Mo1 Nb1 Ta1 (I4/mmm) / BEEF-vdW / mean density of states in a window of roughly ±0.4 eV centred on EF: 0.981 states/eV per atom / TaMo₂–TaNb₂ mixing energy (P4/mmm endmembers as reference): 11.16 meV/atom
MnO₂ (manganese dioxide) (R3̄m) / r²SCAN+U+rVV10 / volume: 10.4 Å3/atom; vs expt.: MnO2 (P42/mnm): volume 9.24 Å³/atom (diffraction)
Au2 Ca3 Ga1 (P4/mmm) / r2SCAN / plasma frequency: 5.61 eV / √⟨v_F²⟩: 6.88 ×10⁵ m/s / resistivity–mean free path product (ρλ): 12.4 ×10⁻¹⁶ Ω m² / lowest free-carrier plasma energy: 4.73 eV / largest principal value of ωp: 6.00 eV / resistivity–mean free path product along the best axis: 11.0 ×10⁻¹⁶ Ω m²
Rb2PbO3 (Pnma) / r2SCAN / rubidium 4p occupation number per atom: 6.0 / normalized first moment of the occupied Rb 4p projected density of states about the VBM: -9.41 eV / lead 6s occupation number per atom: 1.0 / normalized first moment of the occupied Pb 6s projected density of states about the VBM: -6.18 eV / lead 6p occupation number per atom: 1.0 / normalized first moment of the occupied Pb 6p projected density of states about the VBM: -2.34 eV
MgZnSeS (P3m1), As on Se's site / r²SCAN, against HSE06's band edges / acceptor transition level relative to the valence band maximum: 1.17 eV / depth of the defect's deepest level from the nearer band edge: 1.17 eV
Ag2 Al4 Bi1 Cu1 O12 (Pmmm), neutral vacant oxygen site, O-rich / r2SCAN / formation enthalpy: 2.11 eV
Ni1 O6 Pt2 Zn1 (Cmmm), absolute temperature 300 K / r²SCAN+U / lattice thermal conductivity (κl) along [100]: 24 W m-1 K-1 / lattice thermal conductivity κl in the b direction: 19 W m-1 K-1 / c-axis phonon thermal conductivity kph: 36 W m-1 K-1
As1 Fe1 Ni6 (P4/mmm) / r2SCAN / real permittivity ε′ at 633 nm: -13 / Im(ε) at 633 nm: 30
ZrSe3 (Cmcm), (110) surface, ending in Se over Se and Zr / r²SCAN+rVV10 / shift of the outer Se atoms toward the vacuum, relative to the slab midplane: 0.23 angstrom
ordered Mg₀.₂₅Hg₀.₇₅S (P4̄3m) / r²SCAN+rVV10 / density: 6.32 g/cm3 / ΔE vs. competing phases: 54 meV/atom / cohesive energy of the solid: 2.60 eV atom⁻¹
O24 Si1 Tc7 (R3̄) / r2SCAN / density: 4.81 g/cm3 / ΔE vs. competing phases: 114 meV/atom / cohesive energy of the solid: 5.10 eV atom⁻¹ / DOS at the Fermi level: 0.24 per eV per atom
As4 Co3 Cr1 (Pm) / r2SCAN / elastic stiffness constant C11: 224 GPa / elastic stiffness constant C12: 90.4 GPa / elastic stiffness constant C13: 88.4 GPa / elastic stiffness constant C22: 199 GPa / elastic stiffness constant C23: 55.3 GPa / elastic stiffness constant C33: 168 GPa
ordered Hf₀.₅Zr₀.₅O₂ (I4₁/a) / r2SCAN / theoretical bandgap: 4.87 eV
FeNiAl2 (P4/mmm) / PBEsol / frequency of the lowest Γ-point optical mode (negative values denote imaginary frequencies): 199.5 1/cm
ordered Ba₀.₅Sr₀.₅F₂ (P4/mmm) / r2SCAN / electron effective mass m*: 0.58 m_0
N1 Pd2 Zr3 (Cmmm) / r2SCAN / E_f: -1.03 eV atom⁻¹
Ca1 Cl6 Tl1 U1 (P3̄1c) / r²SCAN+U / hull distance: 42 meV/atom / density: 3.80 g/cm3
C₁₀H₁₃ClN₃O₃P (P1̄) / r²SCAN+rVV10 / hole mass 4° off the a-axis: 4.2 m_0 / hole effective mass at 5° from the c* axis: 43 m_0
O1 Sc3 Zr1 (Cm) / r2SCAN / plasma frequency: 0.98 eV / √⟨v_F²⟩: 1.08 ×10⁵ m/s / resistivity–mean free path product (ρλ): 59.9 ×10⁻¹⁶ Ω m² / lowest free-carrier plasma energy: 0.91 eV / largest principal value of ωp: 1.06 eV / resistivity–mean free path product along the best axis: 52.3 ×10⁻¹⁶ Ω m²
epsilon-iron carbide / PBEsol / electron-phonon mass enhancement parameter λ of minority-spin carriers: 0.78 / transport e-ph coupling strength of minority-spin electrons: 0.79
Ge1 Mg2 Rh5 Si2 (P4/mbm) / r2SCAN / size of the Ge NMR quadrupolar coupling CQ: 14.3 MHz / highest nuclear quadrupole resonance frequency of germanium: 2.39 MHz / main component Vzz of the EFG tensor at Si: -2.42 ×10²¹ V/m² / (Vxx − Vyy)/Vzz at the Si site: 0.29
Bi1 Ho1 K2 S4 (P2/m) / HSE06 (remark: 4f levels left out) / theoretical bandgap: 2.84 eV
ordered Cd₀.₅Zn₀.₅S₀.₅Se₀.₅ (R3m), uniaxial strain ∥ [0001]: -4.5% / Stillinger-Weber (force field) / volume: 23.1 Å3/atom
B1 Ir2 Rh4 Sc2 (I4/mmm) / r2SCAN / (Vxx − Vyy)/Vzz at the B site: 0.00 / size of the B NMR quadrupolar coupling CQ: 0.422 MHz / highest nuclear quadrupole resonance frequency of boron: 0.211 MHz